CoIrAl2 [Fm-3m] was studied in r²SCAN, where its maximum integrated spin magnetization within an atomic sphere equals 0.93 Bohr magnetons.
Within r2SCAN+rVV10, CuSnOS [P4/nmm] (at the lattice parameters of CuGeOS) is found to have an electronic density of states near the Fermi level (within about 0.2 eV) of 0.377 states/eV per atom.
zinc-blende cadmium sulphide was studied in HSE, where its lattice thermal conductivity (LTC) along the highest-LTC direction, HSE06-BTE, 300 K equals 18.84 W m-1 K-1.
In the lab, TiO2 (P42/mnm) shows a volume of 10.41 Å³/atom (diffraction). titanium dioxide [P3121] was studied in PET-OMat-S (machine-learned potential), where its volume per atom equals 20 Å³ per atom.
BaMg2S3 [Immm] was studied in r²SCAN, where its G equals 33 GPa and its modulus of elasticity in tension equals 83 GPa.
Ti5Si4 [Pnma] was studied in r²SCAN, where its average Bader volume per Ti atom equals 10.7 Å^3 and its average Bader volume per Si atom equals 20.6 Å^3.
Within r²SCAN, Pt3CuAl2 [P4/mmm] is found to have a Fermi-level DOS including spin-orbit effects of 0.28 per eV per atom and an atomisation energy per atom including spin-orbit effects of 5.21 eV atom⁻¹.
Within r2SCAN+rVV10, La5Bi3Br [P63/mcm] is found to have a bulk modulus B of 58 GPa.
ScCrC2 [P63/mmc] was studied in r²SCAN, where its highest magnetic moment on any atom equals 1.20 Bohr magnetons, its net magnetization equals 0.00 T, its absolute value of the spin polarization at E_F equals 0.00 % and its magnetic energy difference ΔE = E_other − E_FM (lowest-energy other order) equals -71 meV per magnetic atom.
Within r2SCAN with HSE06 band edges, a nitrogen dopant on an oxygen site in CsNaTiO3 [Cmcm] (Wyckoff site 8e at 0.29, 0, 0, growth conditions giving the lowest defect formation energy) is found to have a defect formation enthalpy with the Fermi energy at midgap of 1.75 eV.
Ag8Au2Sn [C2/m] was studied in r²SCAN, where its average Bader volume per Ag atom equals 17.1 Å^3, its average Bader volume per Au atom equals 19.8 Å^3 and its average Bader volume per Sn atom equals 20.1 Å^3.
Zr5Ge4 [Pnma] was studied in r²SCAN, where its volume per atom equals 19 Å³ per atom.
the Rh(111)/PtCoO2(01−12) interface was studied in r2SCAN+rVV10, where its ideal work of separation (W_sep) equals 2.67 J/m², its work of adhesion (limited to the metal's work of cohesion) equals 2.67 J/m², its equilibrium wetting angle θ_eq equals 90 deg and its equilibrium interface separation d_eq equals 1.93 angstrom.
Hole carriers in SiS2-type beryllium iodide was studied in r2SCAN + spin-orbit coupling, where its largest ratio of power factor to scattering time at 300 K with a thermopower of at least 100 μV/K in magnitude equals 5.2 ×10¹⁰ W/(m K² s).
Ni5IrTe12 [C2/m] was studied in r2SCAN+rVV10, where its plasma energy ħω_p equals 2.62 eV, its Fermi velocity v_F (rms) equals 3.56 ×10⁵ m/s, its ρλ equals 29.4 ×10⁻¹⁶ Ω m², its minimum plasma frequency equals 2.12 eV, its largest intraband plasma frequency equals 2.90 eV and its best-axis ρλ equals 25.3 ×10⁻¹⁶ Ω m².
Within r²SCAN, La2AgAu3Zn4 [P-4m2] is found to have a D(E_F) of 0.68 per eV per atom.
Within r2SCAN+U, manganese metastannate [R-3c] is found to have an EFG V_zz (Mn) of 11.7 ×10²¹ V/m², an asymmetry parameter of the electric field gradient at Mn of 0.00, a Mn quadrupolar coupling constant C_Q (absolute value) of 93.3 MHz, a maximum manganese nuclear quadrupole resonance (NQR) frequency of 28.0 MHz, an EFG V_zz (Sn) of 0.82 ×10²¹ V/m² and an asymmetry parameter of the electric field gradient at Sn of 0.00.
Mn3ReO6 [P1] was studied in r2SCAN+U, where its number of electrons in occupied 3d states per Mn atom equals 5.2, its occupied Mn 3d band centre relative to E_F equals -3.67 eV, its number of electrons in occupied 5d states per Re atom equals 4.1, its occupied Re 5d band centre relative to E_F equals -6.05 eV, its number of electrons in occupied 2p states per O atom equals 5.1 and its occupied O 2p band centre relative to E_F equals -5.02 eV.
K2TlMoF6 [P21/c] was studied in r2SCAN+U, where its energy above hull (E_hull) equals 10 meV/atom, its D_calc equals 4.48 g/cm3 and its energy of formation including the spin-orbit interaction equals -2.739 eV atom⁻¹.
Within DFT-LDA, Mg2Zn2SeTe3 [P-4m2] (applied [100]–[001] shear of +0.75%) is found to have a total energy per atom referenced to zero strain of 0.086 meV/atom and a shear stress of 0.127 GPa.
Ni3In2Se2 [R-3m] (-1.5% biaxial strain in the (11-20) plane) was studied in GGA-PBEsol, where its lowest optical phonon frequency at Γ (imaginary shown as negative) equals 83.32 cm-1.
C8H14O8 [P-1] was studied in r2SCAN+rVV10, where its effective electron mass at 8° to the [1−1−1] direction equals 8.8 m0, its effective electron mass at 18° to the [111] direction equals 13 m0 and its effective electron mass at 13° to the [01−1] direction equals 48 m0.
LaMg5Rh2 [Immm] was studied in r²SCAN, where its volume per atom equals 21 Å³ per atom.
Within r2SCAN with HSE06 band edges, an oxygen monovacancy in SrMgB2O5 [P21/c] (4e site (0.15, 0.62, 0.87)) is found to have a photoluminescence linewidth at 300 K for recombination of a conduction-band electron with the defect in charge state +1 of 0.90 eV.
NaCu3ZrTe4 [P-43m] was studied in r2SCAN+rVV10, where its energy spacing of the two uppermost valence bands equals 0.00 eV.
Within r²SCAN, monoclinic Nb6C5 is found to have an average self-force constant of Nb of 278 N/m and an average self-force constant of C of 249 N/m.
Within optB86b-vdW, RuONCl3 [Cmcm] is found to have a D_calc of 3.23 g/cm3 and an energy above the lowest-energy combination of other phases of -20 meV/atom.
Within r²SCAN, Sr2PtSnO6 [P21/c] is found to have a frequency of the strongest IR mode of 593 cm-1, an absolute infrared intensity of the most intense band of 1531 km/mol, a summed IR intensity ΣI_IR of 7860 km/mol and a highest polar LO phonon frequency of 705 cm-1.
A cobalt dopant on an iron site in Y2Mn3FeSi4 [P-4m2] (1-in-4 replacement) was studied in PET-OMat-S (machine-learned potential), where its substitution energy E_sub equals -0.3 eV.
When C2H7NS (Cc) at ambient pressure is measured, the volume is 9.54 Å³/atom (193 K, diffraction). Within PET-OMat-S+D3(BJ) (machine-learned potential), C2H7NS [Cc] (at 3 GPa) is found to have a volume per atom of 8 Å³ per atom.
Dy3S2Cl5 [Pnma] was studied in r²SCAN, where its elastic tensor component C44 equals 5.2 GPa, its elastic tensor component C55 equals 41.1 GPa and its elastic tensor component C66 equals 26.4 GPa.
Within PBEsol+DMFT, InGeCrF6 [P3] (under uniaxial strain of +1.5% in the [11-20] direction, other dimensions fixed) is found to have a largest long-lived d-shell local moment in the paramagnetic state of 2.961 Bohr magnetons and a largest unscreened (instantaneous) d-shell local moment of 3.043 Bohr magnetons.